First-principles data

| crystal | space group | case | experiment | method | remark | result |
|---|---|---|---|---|---|---|
| ScTa2O6 (scandium tantalum oxide) | P321 | - | - | r²SCAN | - | net magnetization 0.1 μ_B/atom |
| tellurobismuthite (Bi2Te3) | - | under 6 GPa pressure | Bi2Te3 (R-3m) at ambient pressure: volume 33.95 Å³/atom (diffraction) | GFN1-xTB (tight binding) | - | average volume per atom 28 Å³ per atom |
| SrMg3O4 (strontium magnesium oxide) | Pm-3m | - | - | WC | - | calculated minimum vertical band gap 2.069 eV |
| Ba2BiO4 (barium bismuth oxide) | C2 | - | - | r²SCAN | - | electron effective mass along b 0.26 m₀; electron effective mass along the c axis 0.30 m₀ |
| NbPtSi (niobium platinum silicide) | P6_3mc | same cell size and shape as HfPtSi | - | LDA | - | calculated E_gap 0.0 eV |
| Co-Pd compound Co3Pd | I4/mmm | - | - | r²SCAN | - | per-atom electron population of the occupied Co(3d) states 7.7; occupied Co 3d band center relative to the Fermi level -2.84 eV; per-atom electron population of the occupied Pd(4d) states 9.3; occupied Pd 4d band center relative to the Fermi level -3.86 eV |
| D019 InNi3 | - | - | - | BEEF-vdW | - | DOS within ~0.2 eV of EF 1.084 states/eV per atom; DOS spin polarization near EF -44.12 %; maximum local spin moment 0.177 μ_B |
| FeIr3Ga2 | P4/mmm | - | - | r²SCAN | - | net magnetization 0.62 T; electron spin polarisation at εF -32 % |
| MnGa2Se4 (manganese gallium selenide) | I-42m | - | - | r²SCAN | - | average phonon frequency of the Mn atoms 164 cm^-1; average phonon frequency of the Ga atoms 173 cm^-1; average phonon frequency of the Se atoms 148 cm^-1 |
| SrPtP2O8 | C2/m | - | - | r²SCAN | - | electron Fröhlich parameter αe 5.80; effective LO phonon energy ħω_LO 39 meV |
| MgCdS2 (magnesium cadmium sulfide) | Pna2_1 | at T = 300 K | - | r²SCAN | - | third-order force as a percentage of the second-order force for classical thermal displacements 23; 4ph percentage of the scattering rate of heat-carrying modes 12; wave-like tunneling share of κL in percent 2 |
| Ca-Cu-Ga compound Ca2Cu4Ga5 | Immm | - | - | r²SCAN | - | Bader partial charge averaged over Ca sites 1.37 e; Bader partial charge averaged over Cu sites -0.37 e; Bader partial charge averaged over Ga sites -0.25 e |
| CdAl4As4S | R3m | electrons | - | HSE06 + SOC | - | thermoelectric power at 900 K and a carrier density of 1e+18 cm⁻³ -620 μV/K; thermoelectric power at 900 K and a carrier density of 1e+19 cm⁻³ -422 μV/K; thermoelectric power at 900 K and a carrier density of 1e+20 cm⁻³ -230 μV/K; thermoelectric power at 900 K and a carrier density of 1e+21 cm⁻³ -79 μV/K |
| Hf3ZrIr12 | P4/mmm | - | - | r²SCAN | - | average volume per atom 15 Å³ per atom |
| AlZr3C2 MAX phase | - | titanium-for-zirconium substitution (Ti_{Zr}) (3-fold site), 1 of 24 replaced | - | r²SCAN | - | DOS within ~0.4 eV of EF 0.270 states/eV per atom |
| Ca4Ti3O10 (calcium titanium oxide) | I4/mmm | - | - | AM05 | - | average electron effective mass 0.57 m₀ |
| MnInCrS4 (manganese indium chromium sulfide) | Imma | - | - | r²SCAN | - | Bader partial charge averaged over Mn sites 1.25 e; Bader partial charge averaged over In sites 1.46 e; Bader partial charge averaged over Cr sites 1.44 e; Bader partial charge averaged over S sites -1.04 e |
| LuCuO3 (lutetium copper oxide) | Pnma | - | - | r²SCAN+U+rVV10 | - | bulk modulus B 161 GPa |
| Pd-Au compound PdAu3 | I4/mmm | - | - | r²SCAN | - | unscreened intraband plasma energy 7.14 eV; smallest eigenvalue of the unscreened plasma frequency tensor 7.06 eV; quasi-static Q_LSPR (−ε1/ε2) at 633 nm 0.43; solar absorptance αs (opaque) 33 %; visible light transmittance of a 10 nm film 31 %; hyperbolic bandwidth 0.00 eV |
| Cr3Se8 (chromium selenide) | R-3 | - | - | r²SCAN | - | ΔEf -0.5 eV atom⁻¹ |
| PtAgIO6 | P-31c | - | - | r²SCAN | - | per-atom electron population of the occupied Ag(4d) states 9.8; centroid of the occupied Ag 4d PDOS (E_VBM = 0) -1.33 eV; per-atom electron population of the occupied Pt(5d) states 7.6; centroid of the occupied Pt 5d PDOS (E_VBM = 0) -4.13 eV; per-atom electron population of the occupied I(5p) states 1.6; centroid of the occupied I 5p PDOS (E_VBM = 0) -7.50 eV |
| InP (001)–Mg2Au interface | - | - | - | r²SCAN with HSE06 band edges | this method failed its lab check | Schottky barrier to the conduction band 0.24 eV; Schottky barrier to the valence band 1.10 eV |
| zinc-blende MgSe | F-43m | - | MgSe (rock-salt, Fm-3m): electronic permittivity 5.95 | r²SCANh | - | optical dielectric constant 4.15; frequency of the softest optical mode at the Brillouin-zone center 273 cm^-1; highest phonon frequency at Γ with the non-analytical term correction 344 cm^-1 |
| Sc2Pd8Si (scandium palladium silicide) | Immm | - | - | r²SCAN | - | density of electronic states at εF 0.27 per eV per atom |
| La4Ir2I3 | R-3m | - | - | vdW-DF3-opt2 | - | net magnetization 0.0 μ_B/atom |
| RbLiZrF6 | P312 | - | - | GGA-PBEsol | - | lowest optical phonon frequency at Γ (imaginary shown as negative) 62.21 cm^-1; average ε∞ 2.022; directionally averaged long-wavelength refractive index 1.422; birefringence n∥ − n⊥ relative to the optic axis -0.021 |
| Sc4C3 (scandium carbide) | I-43d | - | - | r²SCAN | - | ρ_calc 3.84 g/cc; crystal binding energy relative to isolated atoms 6.21 eV atom⁻¹ |
| Cs4Ca4AsPSb2 | Aem2 | - | - | HSE | doubtful: it includes the strain energy of another functional's geometry | energy relative to the ordered I4mm structure -7.550 meV per atom |
| Ga2In3P2Sb3 | C2 | - | - | MACE-MPA-0 (machine-learned potential) | - | lowest optical phonon frequency at Γ (imaginary shown as negative) 59.44 cm^-1 |
| V-Mn-Ru compound V5MnRu6 | Cmmm | - | - | r²SCAN | - | principal EFG component Vzz at the Mn site 0.43 ×10²¹ V/m²; Mn-site field-gradient asymmetry parameter 0.95; absolute value of eQV_zz/h at the manganese nucleus 3.46 MHz; highest NQR transition frequency for Mn 0.924 MHz |
| stephanite (Ag5SbS4) | - | (1 1 0) slab, terminated by a half layer of Ag over a half layer of S, a half layer of S, a half layer of Ag and Ag, from the bulk band edges | - | r²SCAN | - | E_vac − E_CBM 4.7 eV |
| P21/c Ba3P14(010) on Pbam Ca2SnO4(101) | - | - | - | r²SCAN+rVV10 with HSE06 band edges | - | valence-band offset (Ba3P14 minus Ca2SnO4) 1.73 eV; conduction-band offset (Ba3P14 minus Ca2SnO4) -0.31 eV |